Calculated properties

crystal, space group, case, theory, remark, result, expt.
Pd4Cu5, "Immm, orthorhombic", "(010) facet, 8.0 Å thick film", DFT (PBEsol), -, work function φ 4.76 eV, -
BaRh2Sn, "Pmmn, orthorhombic", -, DFT (r2SCAN), -, electronic DOS at the Fermi energy 0.64 per eV per atom, -
MgHf3Mo, "P4/nmm, tetragonal", -, DFT (r2SCAN), -, maximum local magnetic moment 0.11 Bohr magnetons; saturation magnetization 0.03 T; absolute spin polarisation at the Fermi level 3 %; magnetic energy difference ΔE = E_other − EFM (lowest-energy other order) 4 meV per magnetic atom, -
Y5SiSe4, "I4/m, tetragonal", "(100) facet, 18.1 Å thick film", DFT (r2SCAN), -, calculated bandgap energy 0.00 eV, -
Mn2Sn(PO4)3, "R-3c, rhombohedral", -, r2SCAN+U, -, P–O nearest-neighbor distance 1.50 Å; Mn–O nearest-neighbor distance 1.98 Å; Sn–O nearest-neighbor distance 2.10 Å, -
CsRbAsBr5, "Imm2, orthorhombic", -, BLYP, -, cell volume per atom 45.3 Å3/atom, -
NaLiPaS3, "P2_1/m, monoclinic", -, DFT (r2SCAN), -, energy above the hull (EAH) 30 meV atom⁻¹; E_coh per atom 4.69 eV per atom; theoretical density 4.37 g/cm³; formation energy E_f calculated with spin–orbit coupling (SOC) -1.707 eV per atom, -
SnPb7Se4Te4, "Pm, monoclinic", -, DFT-LDA, -, calculated bandgap energy 0.34 eV, -
WNi2Al, "P4/mmm, tetragonal", -, MACE-MPA-0 (machine-learned potential), -, lowest optical phonon frequency at Γ (imaginary shown as negative) 112.1 cm-1, -
CuGaTeSe, Cc, Fe on Cu's site, r2SCAN+rVV10 with HSE06 band edges, -, "PL FWHM (300 K, electron capture, initial charge +1) 0.20 eV", -
tetragonal Mn2B, I4/mcm, -, r2SCANh, in its own antiferromagnetic order, magnetic moment 0.00 μB/atom, -
ordered Sr0.75Ca1.25MnFeO6, "Cm, monoclinic", -, r2SCAN+U, -, magnetic moment 0.55 μB/atom, -
MgGeO3, Pbca, -, hybrid DFT (HSE06), -, calculated Eg (direct) 4.99 eV; calculated Eg (with SOC) 4.99 eV, "optical gap 5.68 eV (polycrystal, 295 K, diffuse reflectance)"
Ag4ZnGa3, "Immm, orthorhombic", -, DFT (r2SCAN), -, ratio of absorption cross-section to particle volume for a small sphere suspended in water at wavelengths of 400 to 700 nm 8.5 μm²/μm³; ratio of absorption cross-section to particle volume for a small sphere suspended in water at wavelengths of 700 to 1350 nm 2.1 μm²/μm³, -
CaRuSn4, I4/mcm, -, DFT (r2SCAN), -, Ca 3d projected DOS at the Fermi level (states/eV per Ca atom) 0.19; Ru 4d projected DOS at the Fermi level (states/eV per Ru atom) 0.67; Sn 5s projected DOS at the Fermi level (states/eV per Sn atom) 0.043; Sn 5p projected DOS at the Fermi level (states/eV per Sn atom) 0.18, -
SnI4, "P-43m, cubic", -, hybrid DFT (HSE06), -, calculated Eg (direct) 1.69 eV; calculated Eg (with SOC) 1.37 eV; calculated minimum vertical band gap in the presence of SOC 1.37 eV, "SnI4 (Pa-3): optical gap 2.6 eV (film, UV-vis absorption)"